Computed values

face-centered cubic elemental tantalum
functional: vdW-DF-cx
remark: doubtful: the cell is unstable against strain in DFT
stiffness matrix element C11: 117.3 GPa
stiffness matrix element C12: 262.9 GPa
stiffness matrix element C44: 52.71 GPa

Cs (Im-3m)
functional: HSEsol
remark: from a calculation that gave no moduli
stiffness matrix element C11: 2.3 GPa
stiffness matrix element C12: 1.9 GPa
stiffness matrix element C13: 1.9 GPa
stiffness matrix element C33: 2.3 GPa
stiffness matrix element C44: 1.5 GPa
stiffness matrix element C66: 1.5 GPa
experiment: C11 = 2.47 GPa (bcc, single crystal, 78 K), C12 = 2.06 GPa (cubic, single crystal, 78 K), C44 = 1.48 GPa (bcc, single crystal, 78 K)

Ge1 P1 Sr1 (P4/nmm, tetragonal)
functional: DFT (PBEsol)
remark: doubtful: the cell is unstable against strain in DFT
stiffness matrix element C11: 75.03 GPa
stiffness matrix element C12: 49.51 GPa
stiffness matrix element C13: 8.92 GPa
stiffness matrix element C33: 136.6 GPa
stiffness matrix element C44: -46.65 GPa

alpha-bismuth iron oxide
functional: BLYP
remark: from a calculation that gave no moduli
stiffness matrix element C11: 172 GPa
stiffness matrix element C12: 75.7 GPa
stiffness matrix element C13: 25.6 GPa
stiffness matrix element C33: 99.6 GPa
experiment: C11 = 215 GPa (by acoustic pump-probe spectroscopy, on a single crystal)

silver rubidium tin oxide (AgRbSn₂O₃) (R-3m, rhombohedral)
functional: MACE-MPA-0 (machine-learned potential)
stiffness matrix element C11: 71.68 GPa
stiffness matrix element C12: 11.00 GPa
stiffness matrix element C13: 2.52 GPa
stiffness matrix element C33: 59.10 GPa
stiffness matrix element C44: -5.26 GPa

LaO2 (Fm-3m)
functional: HSEsol
remark: doubtful: the cell is unstable against strain in DFT
stiffness matrix element C11: -93.26 GPa
stiffness matrix element C12: 268.2 GPa
stiffness matrix element C44: 57.07 GPa